First-principles data

- cubic perovskite MgRbF3: r2SCAN meta-GGA computed smallest direct gap 8.47 eV
- CaO: PET-OMAD-S (machine-learned potential) G_Hill 76.16 GPa, VRH Young's modulus 185.6 GPa, elastic stiffness c11 217.8 GPa, elastic stiffness c12 55.89 GPa, elastic stiffness c44 73.12 GPa, ν_VRH 0.218; vs experimental value: shear modulus = 81.2 GPa (lime, 298 K), Young's modulus = 181 GPa (polycrystal, 273 K), C11 = 226.2 GPa (298 K, quoted from Dragoo and Spain), C12 = 59 GPa (NaCl type, single crystal, 298 K, adiabatic), C44 = 80 GPa (Brillouin scattering), Poisson's ratio = 0.218 (rock salt, 298 K, Hill average of single-crystal constants, pulse ultrasonics)
- GaP, at 2 GPa: PBE+D3 (remark: doubtful) reciprocal of the direction-averaged inverse hole effective mass 0.215 m0; vs experimental value: GaP (zincblende, F-43m) at ambient pressure: hole mass = 0.5 m_e (300 K)
- AuMnF5 (C2/c): r2SCAN+U D_calc 5.43 g/cm³, E_hull (compound itself excluded from the hull) 51 meV per atom, electronic density of states at the Fermi level N(EF) 0.11 per eV per atom
- SnCaRb2Po4 (Cmc2_1): HSE06 hybrid DFT computed energy gap 1.34 eV
- Bi5TiDy3 (Pbcm): r2SCAN+rVV10 bulk modulus 62 GPa
- CuCsF4 (P4/mmm): r2SCAN meta-GGA D_calc 4.78 g/cm³, cohesion energy 3.55 eV atom⁻¹
- Na5As2H (P4mm): HSE06 hybrid DFT computed energy gap 0.97 eV
- BAsO4 (I-4), on the lattice of BPO4: HSE06@PBE computed smallest valence-to-conduction band gap at the same k-point 6.838 eV
- NaPbSn (P-6m2): r2SCAN meta-GGA D_calc 6.86 g/cm³, E_hull (compound itself excluded from the hull) 42 meV per atom, cohesion energy 2.54 eV atom⁻¹, electronic density of states at the Fermi level N(EF) 0.33 per eV per atom
- Ta3N4 (Pm-3m), wavelength: 633, thickness: 10: DFT (PBEsol) lowest plasma energy ħω_p over all polarisations 7.69 eV, energy width ΔE of the transparent range above the lowest plasmon resonance 0.00 eV, reflectance at 633 nm 17 %, −ε1/ε2 at 633 nm 0.00, lightness index L* 66, a* value -13
- Eu2AtF3 (P-3m1): r2SCAN+rVV10 D_calc 7.88 g/cm³, E_hull (compound itself excluded from the hull) 32 meV per atom
- β-ZrNCl, freestanding sheet, 1 layer: r2SCAN+rVV10 energy of cleavage 0.24 J m⁻²
- FeCoS4 (P2_1/c): r2SCAN+rVV10 formation energy -0.52 eV atom⁻¹
- AlB2P3O12 (Cc): r2SCAN+rVV10 (remark: without LO-TO splitting) highest optical phonon frequency at Γ 1259 cm-1
- AlZn2NaTe4 (I-4): r2SCAN meta-GGA V/N 31.2 Å^3/atom